Task: estimate the r2SCAN result for ZrTiCo intermetallic [P21/m].
Answer: color coordinate L* 78, CIE a* 0.00, CIELAB b* 1 and chroma C* 2

Experimentally, BiTe (P-3m1) has a formation enthalpy of -34 kJ/mol (298 K, EMF of concentration cells).
Q: What does PBEsol give for BiTe [P63/mmc]?
A: The formation energy is -0.03 eV/atom.

Q: What does HSE06 give for a F_Se center in ZnMgSeS [R3m]?
A: The (+/-) CTL above the VBM is 2.42 eV and the (+/-) CTL below the CBM is 0.60 eV.

Task: estimate the HSE06 result for ZrSi2O6 [C2/c].
Answer: net spin moment 0.00 μ_B/atom

Q: What does r2SCAN+rVV10 give for C12H12BN8Tl [P-1]?
A: The m_h* at 5° from [1−10] is 8.8 m_0, the m_h* at 19° from [11−1] is 26 m_0 and the m_h* at 20° from [111] is 32 m_0.

Q: What does r2SCAN give for RbAuN12 [C2/c]?
A: The splitting of the top two valence bands is 0.00 eV.

Task: estimate the r2SCAN result for CuIr2O6 (copper iridium oxide) [P321].
Answer: net spin moment 0.26 μ_B/atom

Task: estimate the HSE06 result for a C_O center in Al–Si–O glass (25 at.% Al, 12.5 at.% Si and 62.5 at.% O) (remark: this method failed its lab check; a learned potential made the glass; HSE06 spreads holes too much in silica).
Answer: standard deviation over sites of the +2/+1 transition level above the valence band edge 0.48 eV, standard deviation over sites of the +1/0 transition level above the valence band edge 0.47 eV, standard deviation over sites of the 0/-1 transition level above the valence band edge 0.62 eV, standard deviation over sites of the -1/-2 transition level above the valence band edge 0.64 eV, standard deviation over sites of the +2/0 transition level above the valence band edge 0.21 eV and standard deviation over sites of the +1/-1 transition level above the valence band edge 0.43 eV

Q: What does r2SCAN+rVV10 give for CsHgScCl6 (cesium mercury scandium chloride) [P312]?
A: The m*_DOS (electrons) is 1.5 m_0, the conduction-band effective DOS at 300 K is 4.4e+19 cm^-3, the energy separation to the next conduction band is 0.99 eV, the hole effective mass is 8.5 m_0, the hole DOS mass m_dh is 15 m_0 and the VB effective density of states at 300 K is 1.4e+21 cm^-3.

Task: estimate the r2SCAN result for Zr3IrCu2 intermetallic [Cmmm].
Answer: bandwidth of hyperbolic dispersion 0.00 eV and average imaginary part of the interband relative permittivity (800–2500 nm) 46

Task: estimate the r2SCAN+SOC result for holes in the valence band of Bi3O4F [R-3m].
Answer: thermoelectric power at 900 K and a carrier density of 1e+18 cm⁻³ 835 μV K⁻¹, thermoelectric power at 900 K and a carrier density of 1e+19 cm⁻³ 637 μV K⁻¹, thermoelectric power at 900 K and a carrier density of 1e+20 cm⁻³ 438 μV K⁻¹ and thermoelectric power at 900 K and a carrier density of 1e+21 cm⁻³ 240 μV K⁻¹

Q: What does HSE06 give for a vacancy of Se next to a vacancy of Zn in zinc-blende ZnSe [F-43m]?
A: The net magnetic moment of the defect with charge +1 is 1 μ_B, the net magnetic moment of the defect with charge 0 is 0 μ_B and the net magnetic moment of the defect with charge -2 is 0 μ_B.

Task: estimate the r2SCAN+rVV10 result for NaAg2Br4 (sodium silver bromide) [Imma].
Answer: wavelength of the dip in R(λ) 640 nm and minimum reflectance of the dip 3 %

Task: estimate the r2SCAN+D3(BJ) result for ordered CuBr0.5I0.5 [P42cm].
Answer: lowest zone-center optical phonon frequency (negative if imaginary) -42.95 cm⁻¹

Task: estimate the r2SCAN+rVV10 with HSE06 band edges result for a V_Te center in CsTmZnTe3 (cesium thulium zinc telluride) [Cmcm] (site 8f at 0 0.38 0.55) (remark: further charges may be stable).
Answer: zero-phonon line (ZPL) for electron capture at q = +2 1.38 eV and classical activation energy for non-radiative electron capture by a centre of charge +2 0.07 eV

Q: What does HSE06 give for BaAl2SiS6 [P1]?
A: The computed lowest direct bandgap is 3.96 eV and the bandgap calculated with spin–orbit coupling (SOC) is 3.83 eV.

Q: What does r2SCAN+SOC give for holes in the valence band of Sr4ZrN4 (strontium zirconium nitride) [P-1] (remark: The undoped crystal's own electrons and holes change the coefficient by 10 μV/K or more up to 10¹⁸ per cm³ at 900 K, and the second set's often at heavier doping and lower temperature too. Those values hang on the gap, and on giving electrons and holes the same relaxation time. r2SCAN usually makes a gap too narrow. HSE06 gives these bands a gap of 1.76 eV)?
A: The thermoelectric power at 600 K and a carrier density of 1e+18 cm⁻³ is 722 μV K⁻¹, the thermoelectric power at 600 K and a carrier density of 1e+19 cm⁻³ is 523 μV K⁻¹, the thermoelectric power at 600 K and a carrier density of 1e+20 cm⁻³ is 327 μV K⁻¹ and the thermoelectric power at 600 K and a carrier density of 1e+21 cm⁻³ is 141 μV K⁻¹.

Task: estimate the SevenNet-l3i5 (machine-learned potential) result for TiSi3C4 [Pmm2] (+0.5% biaxial strain in the (001) plane).
Answer: ΔE vs. the undeformed cell 0.401 meV/atom and average in-plane normal stress (+ tensile, − compressive) 1.169 GPa

Task: estimate the r2SCAN result for Mn6Co5Ga intermetallic [Cmmm].
Answer: Mn–Co nearest-neighbor distance 2.45 angstrom and Mn–Ga nearest-neighbor distance 2.58 angstrom

Task: estimate the r2SCAN with HSE06 band edges result for a H_i center in Sc2BaSi3O10 [P21/m] (in the growth that favours it most).
Answer: ΔH_f (E_F = E_VBM + E_g/2) 1.44 eV

Task: estimate the r2SCAN+rVV10 shifted to the HSE06 gap result for Ba2AgO2Br [R-3m].
Answer: absorption threshold for vertical transitions at α = 1 μm⁻¹ 4.10 eV, computed absorption onset relative to the band gap 0.13 eV, absorption threshold for vertical transitions at α = 10 μm⁻¹ 4.23 eV, linear absorption coefficient (direct transitions, 589 nm) 0.00 per μm and ideal solar cell efficiency η (thickness L = 0.5 μm, direct absorption) 0.0 %

Task: estimate the r2SCAN result for HfZr5Ru6 intermetallic [Immm].
Answer: stiffness matrix element C44 71.7 GPa, stiffness matrix element C55 131 GPa and stiffness matrix element C66 71.9 GPa

Task: estimate the r2SCAN result for Ta2Ti2WRu3 intermetallic [P4mm].
Answer: elastic stiffness coefficient c33 421.4 GPa, elastic stiffness coefficient c44 68.21 GPa, Poisson's ratio (Hill) 0.334, longitudinal wave speed c_L in a polycrystal 5.287 km/s, polycrystalline shear wave velocity 2.639 km/s and Debye temperature (elastic) 354.0 K

Q: What does r2SCAN give for GdCuPb intermetallic [P63/mmc]?
A: The shear modulus of elasticity is 43.7 GPa, the Young's modulus E is 109 GPa, the Poisson's ratio σ is 0.25, the density is 10.3 g/cm3, the bulk modulus of elasticity is 67.7 GPa and the elastic anisotropy (universal index) is 0.62.

Task: estimate the r2SCAN+rVV10 result for Na3TbEr2Te6 [C2/m].
Answer: conduction-band effective mass 0.45 m_0

Task: estimate the r2SCAN result for LaSc2Au3 intermetallic [P4/mmm].
Answer: Fermi-level DOS including spin-orbit effects 0.65 per eV per atom

Q: What does r2SCAN give for the (110) surface of SrInTaO5 [C2/c] (ending in O over SrIn, O and O, from the bulk band edges)?
A: The surface IP is 6.04 eV.

Q: What does r2SCAN+rVV10 give for KMnBi intermetallic [P4/nmm]?
A: The conduction-band effective mass is 0.17 m_0.

Q: What does r2SCAN+rVV10 give for the (0001) face of Ba5Bi3 intermetallic [P63/mcm] (outermost layer a half layer of Ba, subsurface Ba3Bi3)?
A: The mean in-plane tensile surface stress is 0.0 N/m.

In experiments on Lu2O3 (bixbyite), the thermal conductivity is 12.2 W/(m K) (undoped). In experiments on Lu2O3 (bixbyite, Ia-3), the thermal conductivity is 12.6 W/(m K).
Task: estimate the r2SCAN result for A-type Lu2O3 [P-3m1] (at 300 K).
Answer: lattice thermal conductivity along the a axis 5.0 W/(m·K), b-direction phonon thermal conductivity k_ph 5.0 W/(m·K) and κ_L,c 4.6 W/(m·K)

Q: What does r2SCAN give for La8NiIr3Au4 [R-3m]?
A: The volume is 27.8 Å³/atom.

Task: estimate the r2SCAN+U result for MnMoO3(SeO3)·H2O [P-1].
Answer: VB effective density of states at 300 K 2.4e+20 cm^-3, energy separation to the next valence band of the same spin 0.64 eV and absolute VBM↑–VBM↓ separation 0.30 eV